Calculated properties

Formula; Symmetry; Case; measured; Functional; Remark; Energy of formation [eV/atom]
ordered CsK0.5Rb0.5S; P-4m2, #115; -; -; r2SCAN; -; -1.2
Ag2SrO2; I41/amd, #141; -; -; r2SCAN; -; -1.3
Sc2MgSe2Te2; P1, #1; -; -; r2SCAN; -; -1.4
Ag2ZnSnS4; I-4; -; -; SevenNet-0 (machine-learned potential); -; -0.4
MgCu2-type Pt2Tm; -; structure from r2SCAN relaxation; -; RPA; -; -1.1
B2Al4P5As; P3m1, #156; -; -; PBEsol; -; -0.2
C6H16N6NiS2; P-1, #2; -; -; r2SCAN+rVV10; -; -0.1
SrAlSn; Imm2; -; -; r2SCAN; -; -0.5
TaTi2InZn2O10; Pbcm, #57; -; -; r2SCANh; -; -2.6
AlIrFeTa; F-43m, #216; -; -; PET-OMat-S (machine-learned potential); -; -0.6
Np3CuK4O12; I4/mmm, #139; -; -; r2SCAN+U; -; -2.5
Sn3Si3Bi; P3; -; -; r2SCAN; -; 0.1
Ni2AuLa2; Immm, #71; -; -; PET-OMat-S (machine-learned potential); -; -0.5
Pb3Hg3Se5Te; P3m1; -; -; SG4; -; -0.2
ordered Na0.5Li0.5ScS2; P3m1, #156; 2/2 superlattice; -; PBEsol; -; -1.8
Al2InSc4N7; R-3m, #166; -; -; MS-PBEl; doubtful: it includes the strain energy of another functional's geometry; -1.3
LiPrS2O8; P21/c, #14; -; -; r2SCAN; -; -2.2
AlAu4Mg3; P4/mmm, #123; -; -; PET-OMat-S (machine-learned potential); -; -0.6
Sn7InAu2; P1, #1; -; -; PET-OMat-S (machine-learned potential); -; -0.1
C7NH3Se; P1, #1; -; -; optB88-vdW; doubtful: it includes the strain energy of another functional's geometry; 0.1
orthorhombic Cu2GeSe3; -; -; formation enthalpy = -173.9 kJ/mol, or -0.3004 eV/atom (298 K, EMF); LDA; doubtful: it includes the strain energy of another functional's geometry; -0.2
Cs2PdBr3Cl; Amm2; -; -; r2SCAN+rVV10; -; -1.4
1T-ZrS2; -; -; formation enthalpy = -576.9 kJ/mol, or -1.993 eV per atom (at 298 K); r2SCAN+rVV10; -; -1.8
SnB2Se4; I422, #97; -; -; LDA; -; -0.2